1. Hg2ZnTe3 (I4/mmm): r2SCAN unit-cell edge length a 4.218 Å, c-axis length 18.09 Å, D_calc 8.767 g cm⁻³, mean NN distance 2.932 Å
2. ScGaAl2N4 (P-42m): r2SCAN unit-cell edge length a 4.515 Å, c-axis length 4.572 Å, D_calc 4.004 g cm⁻³, mean NN distance 1.938 Å, minimum first-shell coordination distance d_min of Ga 1.979 Å, longest Ga bond length in the first coordination shell 1.979 Å
3. Ir2AgCu3Al2 (R3m): r2SCAN unit-cell edge length a 4.246 Å, c-axis length 20.52 Å, D_calc 11.46 g cm⁻³, mean NN distance 2.520 Å, minimum first-shell coordination distance d_min of Ag 2.548 Å, longest Ag bond length in the first coordination shell 2.621 Å
4. V2WN3 (P3), under biaxial strain of -1% in the (0001) plane: r2SCAN unit-cell edge length a 4.938 Å, c-axis length 5.488 Å, D_calc 9.390 g cm⁻³, mean NN distance 1.961 Å, minimum first-shell coordination distance d_min of V 1.891 Å, longest V bond length in the first coordination shell 2.062 Å
5. Rb2Ag2SeTe (P-6m2): r2SCAN unit-cell edge length a 4.704 Å, c-axis length 10.06 Å, D_calc 5.107 g cm⁻³, mean NN distance 3.022 Å
6. NbSn2S2Se4 (P3m1), under biaxial strain of +2.4% in the (0001) plane: r2SCAN+D3(BJ) unit-cell edge length a 3.690 Å, c-axis length 18.28 Å, D_calc 5.474 g cm⁻³, mean NN distance 2.680 Å, minimum first-shell coordination distance d_min of Se 2.728 Å, longest Se bond length in the first coordination shell 3.281 Å
7. Nb3GeO6 (P6322): r2SCAN unit-cell edge length a 5.085 Å, c-axis length 11.77 Å, D_calc 5.635 g cm⁻³, mean NN distance 2.120 Å, minimum first-shell coordination distance d_min of O 2.092 Å, longest O bond length in the first coordination shell 2.496 Å
8. Sr-åkermanite (strontium magnesium disilicate): r2SCAN0 unit-cell edge length a 7.976 Å, c-axis length 5.141 Å [experiment: a = 8.011, c = 5.164 Å (293 K, diffraction)]